Computed values

With PBEsol, we obtain for argutite (germanium dioxide) (-2.25% biaxial strain in the (110) plane) a lowest optical-branch frequency at the BZ center (negative for an imaginary mode) of 121.3 cm^-1, a one-third of the trace of the high-frequency dielectric tensor of 4.251 and a polarization-averaged long-wavelength refractive index of 2.062. When unstrained GeO2 (P42/mnm) is measured, the electronic permittivity is 4.1 (in the basal plane). When unstrained GeO2 (crystalline, 6-coordinated Ge, P42/mnm) is measured, the refractive index is 2.016 (at 589 nm, mean over crystal directions if anisotropic).
With PBEsol+D3, we obtain for orthorhombic Li₂CdGeSe₂Te₂ (Fmm2) (+2% biaxial strain in the (010) plane) a lowest optical-branch frequency at the BZ center (negative for an imaginary mode) of 32.66 cm^-1.
Calculations on trigonal Ca-Au-Ag-Zn compound CaAu₂AgZn₂ (P3̄m1) (-2% biaxial strain in the (0001) plane) with MACE-MPA-0 (machine-learned potential) yield a lowest optical-branch frequency at the BZ center (negative for an imaginary mode) of 53.08 cm^-1.
Calculations on tetragonal Hf-W-Pt compound Hf₂WPt (P4/mmm) with HSE06 yield a lowest optical-branch frequency at the BZ center (negative for an imaginary mode) of 91.45 cm^-1.
With HSE03, we obtain for Ba2VO4 (I4/mmm) a lowest optical-branch frequency at the BZ center (negative for an imaginary mode) of -102.8 cm^-1.
Calculations on Ta3Nb2W (Cmmm) with HSE06 yield a lowest optical-branch frequency at the BZ center (negative for an imaginary mode) of 102.8 cm^-1.
Calculations on tetragonal TaO (tantalum monoxide) (P4/nmm) with PBEsol yield a lowest optical-branch frequency at the BZ center (negative for an imaginary mode) of -181.4 cm^-1.
With r2SCAN, we obtain for rhombohedral potassium scandium chloride K₃ScCl₆ (R3̄) a lowest optical-branch frequency at the BZ center (negative for an imaginary mode) of 55.81 cm^-1.